DFT results

formula; symmetry; case; functional; remark; highest-frequency Γ mode without LO–TO splitting [cm^-1]; expt.
TiRuIrAl; F-43m; -; PBEsol; without LO-TO splitting; 330; -
cubic RuSe2; -; under an applied pressure of 6 GPa; PET-OMAD-S (machine-learned potential); without LO-TO splitting; 292; -
zinc blende BeSe; -; -; PBE; without LO-TO splitting; 494; BeSe (F-43m): highest zone-centre phonon = 501 cm⁻¹ (film, Raman scattering)
wurtzite GaN; P63mc; -0.8% biaxial strain in the (11-20) plane; PBEsol; without LO-TO splitting; 692; unstrained GaN (P63mc): highest zone-centre phonon = 692 cm⁻¹ (300 K, inelastic x-ray scattering)
AgC4N3; Ima2; -; r2SCAN; without LO-TO splitting; 2299; -
CdZnSe2; R3m; -; PBEsol; without LO-TO splitting; 211; -
ZrTiN2; P-6m2; -; r2SCAN; without LO-TO splitting; 665; -
TaAgCuAl; P4mm; -; SevenNet-0 (machine-learned potential); "doubtful: it relaxed to a cell whose proportions differ from the given one's by over 8%; without LO-TO splitting"; 358; -
Li2CP2; I4/mmm; -; PET-OMat-S (machine-learned potential); without LO-TO splitting; 1221; -
rock salt ScSb; -; under an applied pressure of 4.5 GPa; PET-OMAD-S (machine-learned potential); without LO-TO splitting; 238; -
rock-salt TiC; Fm-3m; +0.8% biaxial strain in the (110) plane; PET-OMAD-S (machine-learned potential); without LO-TO splitting; 518; -
CaZn2As2; P-3m1; -; PBEsol; without LO-TO splitting; 215; -
Li2PtIn; F-43m; -; PET-OMAD-S (machine-learned potential); without LO-TO splitting; 379; -
PtAl4; I4/mmm; -; PET-OMAD-S (machine-learned potential); without LO-TO splitting; 310; -
BiPaO4; Pnna; -; r2SCAN; without LO-TO splitting; 774; -
W4Nb; R-3m; -; r2SCAN; without LO-TO splitting; 255; -
HfTiNbN3; I4mm; -; PET-MAD-S 1.6 (machine-learned potential); without LO-TO splitting; 584; -
LiBe2F5; P2_1; -; r2SCAN; without LO-TO splitting; 914; -
VNbCS; R3m; -; MACE-MPA-0 (machine-learned potential); without LO-TO splitting; 398; -
B3 BeTe; -; -; r2SCAN; without LO-TO splitting; 455; BeTe (F-43m): highest zone-centre phonon = 461 cm⁻¹ (film, Raman scattering)
NiIr3; P4/mmm; -; PBEsol; without LO-TO splitting; 253; -
KCu2GaS3; Ama2; -; r2SCAN; without LO-TO splitting; 411; -
Ga2AlAs3; I-4m2; uniaxial [100] strain of +1.5%; PBEsol; without LO-TO splitting; 367; -
Au3ScBr6; P312; -; r2SCAN; without LO-TO splitting; 229; -